Calculated properties

K2B4O5(OH)4 (Pbcn) by DFT (r2SCAN) -> conduction-band effective mass along b 0.58 m0, m_e*[100] 0.65 m0, electron effective mass along c 0.73 m0
Ag3PS4 (#31) by HISS -> calculated minimum vertical band gap 2.822 eV [experiment: band gap = 2.43 eV (powder, diffuse reflectance)]
CsBaBr3 (#62) by HISS -> calculated minimum vertical band gap 6.051 eV, m_h* (harmonic average over directions) 1.640 m0, Hill shear modulus 6.17 GPa, Hill-averaged Young's modulus 16.18 GPa, ν_H 0.310, aggregate compressional wave velocity V_P 2.355 km/s
ordered In0.25Ga0.75Sb0.75As0.25 (#160), [11-20] axis strained uniaxially by -3% by vdW-DF2 -> E(ε) − E(0) 5.365 meV atom⁻¹, uniaxial normal stress (compression negative) -1.757 GPa
Ag3CuS2 (#88) by DFT (r2SCAN) -> phonon cutoff frequency 381 cm⁻¹, frequency of the uppermost LO branch as q → 0 380 cm⁻¹, DOS-weighted average phonon frequency ω_av 135 cm⁻¹, Debye characteristic temperature from the first moment of the phonon spectrum 260 K, largest frequency gap in the phonon band structure 59 cm⁻¹, vibrational zero-point energy 25.2 meV atom⁻¹
Li2ZnAl2(CN2)5 (C2221), (010) surface by DFT (r2SCAN) -> E_surf 0.66 J m-2
K2MnU3O12 (R-3m) by hybrid DFT (HSE06) -> size of the largest magnetic moment inside any manganese atomic sphere 2.60 μ_B
C5H5NICl (#2) by r2SCAN+rVV10 -> magnitude of C_Q(I) 87.0 MHz, maximum iodine nuclear quadrupole resonance (NQR) frequency 25.9 MHz, chlorine electric field gradient (V_zz) 37.1 ×10²¹ V/m², η_Q(Cl) 0.12, magnitude of C_Q(Cl) 73.3 MHz, maximum chlorine nuclear quadrupole resonance (NQR) frequency 36.7 MHz
Ti3V3Ir2 (Pmm2) by DFT (r2SCAN) -> average volume of titanium atoms by Bader partitioning 10.3 Å³, average volume of vanadium atoms by Bader partitioning 11.7 Å³, average volume of iridium atoms by Bader partitioning 25.0 Å³
1L-MoS2 supported on zinc(0001) by r2SCAN+rVV10 with HSE06 band edges (remark: this method failed a lab check: a barrier's change between two contacts, against spectra) -> Schottky barrier to the conduction band 0.423 eV, Schottky barrier to the valence band 1.65 eV
InGa3N4 (P-43m), In vacancy by r2SCAN with HSE06 band edges -> zero-phonon line for hole capture in charge state -1 1.56 eV, structural relaxation energy after a defect of charge -1 captures a hole 0.39 eV, mean phonon energy of the q → q + 1 hole-capture transition with q = -1 44 meV, lower bound on the HR factor for hole capture at charge -1 8.9, classical NMP hole-capture barrier (initial charge state -1) 0.86 eV, peak photon energy emitted if hole capture by the -1 charge state is radiative 1.17 eV
Sr3In5 (Cmcm), holes by r2SCAN + SOC (remark: The undoped crystal's own electrons and holes change the coefficient by 10 μV/K or more up to 10²¹ per cm³ at 300 K, up to 10²¹ at 600 K and up to 10²¹ at 900 K, and the second set's often at heavier doping and lower temperature too. Those values hang on the overlap, and on giving electrons and holes the same relaxation time. r2SCAN can close a real gap. HSE06 gives these bands no gap) -> thermopower at 300 K for a doping level of 1e+18 cm⁻³ 6 μV/K, thermopower at 300 K for a doping level of 1e+19 cm⁻³ 5 μV/K, thermopower at 300 K for a doping level of 1e+20 cm⁻³ 5 μV/K, thermopower at 300 K for a doping level of 1e+21 cm⁻³ 3 μV/K
Cr4AlB6 (#65), neutral missing Cr atom, Wyckoff 4i, x = 0, y = 0.31, z = 0, chromium-rich growth by DFT (r2SCAN) -> formation enthalpy 1.71 eV
Fe4Co2PtNi (#123), neutral antisite Fe on the Co sublattice, 32-atom supercell, referenced to the pure elements by DFT-PBEsol -> formation enthalpy 0.17 eV
SbAs3Te6 (P21/m) by r2SCAN+rVV10 -> density ρ 5.90 g/cm3, energy relative to the most stable decomposition products 31 meV atom⁻¹, cohesive energy of the solid 2.71 eV/atom
GaS (R-3m), -1% biaxial strain in the (10-10) plane by MN12-SX -> calculated minimum vertical band gap 2.698 eV [experiment: GaS (3-layer polytype, R-3m): band gap = 2.55 eV (film, room-temperature photoluminescence)]
Zr2CuZn16 (#160) by DFT (r2SCAN) -> unscreened Drude plasma frequency ħω_p 4.00 eV, minimum principal-axis bare plasma energy ħω_p,min 3.93 eV, lowest plasmon energy 13.46 eV, opaque-surface solar absorptance α_sol 42 %, visible transmittance T_vis at a film thickness of 10 nm 20 %, spectral width of the indefinite-permittivity range 0.00 eV
CdBe2F6 (#15) by DFT (r2SCAN) -> ΔE_hull 33 meV atom⁻¹, cohesive energy of the solid 4.68 eV/atom, density ρ 3.59 g/cm3
Zr4RhAg (Cmmm) by DFT (r2SCAN) -> optical reflectivity R at 450 nm 58 %, optical reflectivity R at 550 nm 60 %, optical reflectivity R at 633 nm 62 %, optical reflectivity R at 650 nm 62 %
BaCuSeF (#129), O-for-F substitution by r2SCAN with HSE06 band edges -> acceptor ionization energy (-/0) 0.10 eV, (-/0) thermodynamic transition level below the conduction band edge 2.45 eV
amorphous Sb23As7Ge7Te63 by r2SCAN+rVV10 (remark: a learned potential made the glass; its conductivities tend to be high) -> Cahill-Watson-Pohl minimum thermal conductivity at T = 300 K 0.24 W m-1 K-1, Cahill–Pohl κ_min in the high-temperature limit 0.25 W m-1 K-1, longitudinal speed of sound 2.27 km/s, transverse sound velocity v_t 1.20 km/s
MgCdHg4Te6 (#156), (0001) in-plane biaxial strain of +1% by hybrid DFT (HSE06) -> calculated electronic band gap 0.39 eV
Sr3CaFe4O12 (P4/mmm) by hybrid DFT (HSE06) -> calculated E_g (one spin channel) 1.84 eV
GeSb2S2Te2 (#44) by PET-OMAD-S (machine-learned potential) (remark: without LO-TO splitting) -> highest phonon wavenumber at q = 0 (without LO–TO splitting) 294 cm⁻¹